Calculated properties

At the HSE06 level, AcCrPoO6 in P-31c shows a calculated E_gap of 2.00 eV.

At the PBEsol level, ZrTi2W in P4/mmm shows a volume of 17.5 Å³/atom.

At the HSE06 with spin–orbit coupling level, Ag2BiScSe4 in P2/m shows an undoped Seebeck coefficient along the best-conducting direction at 600 K of 374 uV/K, an undoped Seebeck coefficient along the best-conducting direction at 900 K of 249 uV/K, an intrinsic Seebeck coefficient along the second most conductive axis at 600 K of -447 uV/K, an intrinsic Seebeck coefficient along the second most conductive axis at 900 K of -216 uV/K, an undoped Seebeck coefficient along the third-best conducting direction at 600 K of -127 uV/K and an undoped Seebeck coefficient along the third-best conducting direction at 900 K of -13 uV/K.

At the r²SCAN+rVV10 level, KGaThBr6 in P-31c shows an energy above the hull (EAH) of 74 meV atom⁻¹, a crystal binding energy relative to isolated atoms of 3.76 eV/atom, a density of 4.02 g/cm3 and a formation energy with SOC of -1.625 eV/atom.

According to r2SCAN, bcc Ta (under uniaxial strain of +1.2% in the [111] direction) has a volume of 18.2 Å³/atom. Measurements on unstrained Ta (Im-3m) find a volume of 18.06 Å³/atom (diffraction).

At the r²SCAN with spin–orbit coupling level, TlCuHfSe3 in Cmcm (remark: The undoped crystal's own electrons and holes change the coefficient by 10 μV/K or more up to 10¹⁸ per cm³ at 600 K and up to 10¹⁹ at 900 K, and the second set's often at heavier doping and lower temperature too. Those values hang on the gap, and on giving electrons and holes the same relaxation time. r2SCAN usually makes a gap too narrow. HSE06 gives these bands a gap of 1.19 eV) shows an intrinsic S at 900 K of -17 uV/K.

At the r2SCAN level, a neutral Nb monovacancy (V(Nb)) (site 2 of 3) in TaNb5C3 in R3 (36-atom cell, μi = μi(pure element)) shows a formation enthalpy of 5.17 eV.

At the r2SCAN level, ErCoGe2 in Cmcm shows an imaginary dielectric function ε2 (interband only) at 3 eV of 13 and an imaginary dielectric function ε2 (interband only) at 5 eV of 11.

According to HSE06+D3, Sb4TeSe3Cl4 in P3m1 ((0001) plane strained biaxially by -1.6%) has an electron effective mass of 0.24 m_0.

At the r2SCAN level, Rb2NaAmF6 in I4/m shows an energy above the hull (EAH) of 46 meV atom⁻¹, a crystal binding energy relative to isolated atoms of 4.36 eV/atom, a density of 5.05 g/cm3 and a formation energy with SOC of -3.362 eV/atom.

According to r2SCAN, CrRh5Pt2 in I4/mmm has a Js of 0.054 T and a spin polarization at the Fermi level of 31 %.

According to r2SCAN, Ca4Mg3H14 in P-62m has a H2 release energy of 0.79 eV per molecule and a mass of H2 liberated in step 1 per unit mass of starting material of 2.45 %.